Pt$_5$Ag$_4$ (I4/mmm) / r²SCAN / bare Drude plasma energy 5.18 eV / lowest principal unscreened plasma frequency 4.84 eV / energy of the lowest plasmon mode 22.98 eV / localised surface plasmon Q factor (−ε$_1$/ε$_2$) for 633 nm light 0.79 / solar-weighted absorptance of an optically thick sample 28 % / light transmittance τ$_v$ of a 10 nm layer 27 %
antifluorite disodium selenide, interstitial copper ($\mathrm{Cu_{i}}$) / HSE06 / charge-state transition level (2+/+) referenced to the VBM 0.41 eV / charge-state transition level (2+/+) under the CBM 2.63 eV
Li$_2$Ga$_2$S$_3$Se (C2), [001]–[010] shear strain: +2.25% / SCAN / computed direct band gap 3.270 eV
S (Cmcm), at 4 GPa / HSE06+D3 (remark: without LO-TO splitting) / top zone-centre optical mode 783 1/cm [experiment: S (Fddd) at ambient pressure: highest zone-centre phonon 476.8 cm⁻¹ (vibrational spectroscopy below 20 K)]
ordered InAs$_{0.4}$Sb$_{0.6}$ (R3m), (11-20) in-plane biaxial strain of +0.75% / optB88-vdW / computed energy band gap 0.00 eV [experiment: unstrained InAs0.4Sb0.6 (alloy, F-43m): optical gap 0.1 eV (298 K, approximate composition of gap minimum; may be raised by Moss-Burstein shift, optical absorption)]
europium(II) chloride fluoride (P4/nmm), T = 300 K / r²SCAN / ω at 50% κ$_{ph}$ accumulation (100 nm grains) 68 1/cm / ω at 90% κ$_{ph}$ accumulation (100 nm grains) 243 1/cm
ZnGaAlTeSe3 (P1), holes / HSE06 + spin-orbit coupling / thermoelectric power (TEP) at 900 K with doping of 1e+18 per cubic centimetre 674 uV/K / thermoelectric power (TEP) at 900 K with doping of 1e+19 per cubic centimetre 476 uV/K / thermoelectric power (TEP) at 900 K with doping of 1e+20 per cubic centimetre 288 uV/K / thermoelectric power (TEP) at 900 K with doping of 1e+21 per cubic centimetre 133 uV/K
hexagonal diamond Si (P63/mmc), holes / PBEsol on HSE06 bands + spin-orbit coupling / total density-of-states effective mass at 300 K 0.45 m₀ / band-edge effective density of states at T = 300 K 0.75 ×10¹⁹ per cm³ / S (model, 1e18 cm⁻³, 300 K) 330 uV/K / modeled maximum power factor at 300 K 35 μW/(cm K²) / electronic part of the relative permittivity (ε$_{el}$) 11.9 / low-frequency dielectric constant ε(0) 11.9